{"formula": "Cd2Si", "sg": "Fm-3m", "xc": "PET-OMAD-S (machine-learned potential)", "remark": "without LO-TO splitting", "ω_max(Γ) [cm^-1]": 180}
{"formula": "Lu2MgO6Sn", "sg": "R-3", "xc": "hybrid DFT (HSE06)", "theoretical electronic band gap [eV]": 5.5}
{"formula": "melt-quenched amorphous As–Sb–Te–Se (28 at.% As, 8 at.% Sb, 40 at.% Te and 24 at.% Se)", "xc": "r2SCAN+rVV10", "remark": "a learned potential made the glass; this method failed its lab check; its conductivities tend to be low", "diffuson thermal conductivity (Allen-Feldman) at room temperature [W/(m·K)]": 0.137, "α(300 K) [mm²/s]": 0.109}
{"formula": "titanite-type CaSi2O5", "sg": "C2/c", "xc": "r2SCAN+D3", "C33 [GPa]": 389, "C44 [GPa]": 24.5, "C66 [GPa]": 97.5}
{"formula": "CeNa2O6Sr3", "sg": "C2/m", "xc": "hybrid DFT (HSE06)", "theoretical lowest direct bandgap [eV]": 4.23, "theoretical band gap including spin-orbit coupling [eV]": 4.11}
{"formula": "Ag2Ca8Sn", "sg": "C2/m", "xc": "DFT (r2SCAN)", "remark": "elastically unstable", "elastic stiffness constant C46 [GPa]": 4.6}
{"formula": "Ti", "sg": "P6/mmm", "case": "Zn substituting for Ti (11-fold site), 1 in 36", "xc": "DFT (PBEsol)", "ΔE_sub [eV]": 0.0}
{"formula": "Fe6B2P", "sg": "Immm", "xc": "r2SCAN + spin-orbit coupling", "spin-only magnetisation [T]": 1.77}
{"formula": "4H-PbI2", "sg": "P63mc", "xc": "r2SCAN+rVV10", "1D u_rms(Pb) at 0 K [angstrom]": 0.045, "1D u_rms(I) at 0 K [angstrom]": 0.050}
{"formula": "H4O9P2V", "sg": "P4/ncc", "xc": "r2SCAN+U", "atomic volume [Å^3/atom]": 10, "experimental value": "volume 10.01 Å³/atom (293 K, diffraction)"}
{"formula": "Ac3Pa2N5S2", "sg": "I4/mmm", "xc": "DFT (r2SCAN)", "Bader partial charge averaged over Ac sites [e]": 2.10, "Bader partial charge averaged over Pa sites [e]": 2.51, "Bader partial charge averaged over N sites [e]": -1.71, "Bader partial charge averaged over S sites [e]": -1.37}
{"formula": "RbNa2LiF4", "sg": "Cmcm", "xc": "DFT (r2SCAN)", "conduction-band effective mass along a [m0]": 0.55, "electron m* (∥ c) [m0]": 0.55, "b-axis electron effective mass [m0]": 0.60}
{"formula": "Ba2Pd3Zn", "sg": "Pmm2", "xc": "DFT (r2SCAN)", "electronic DOS at the Fermi energy [per eV per atom]": 0.40}
{"formula": "S2Sc2Te", "sg": "Immm", "case": "point defect Fe_i", "xc": "the study of a defect (r2SCAN+rVV10, against HSE06's band edges)", "ΔEf of the defect at midgap under optimal growth conditions for its formation [eV]": 0.52, "interstitial formation energy at mid-gap (elemental reference) [eV]": 0.52}
{"formula": "Ba2CuNi4Si4", "sg": "C2/m", "xc": "DFT (r2SCAN)", "Cu quadrupolar coupling constant CQ (absolute value) [MHz]": 14.7, "Cu NQR frequency ν_NQR (highest line) [MHz]": 8.10}
{"formula": "Pt6Rh2Zn", "sg": "C2/m", "xc": "DFT (r2SCAN)", "Bader partial charge averaged over Rh sites [e]": 0.18, "Bader partial charge averaged over Pt sites [e]": -0.18, "Bader partial charge averaged over Zn sites [e]": 0.72}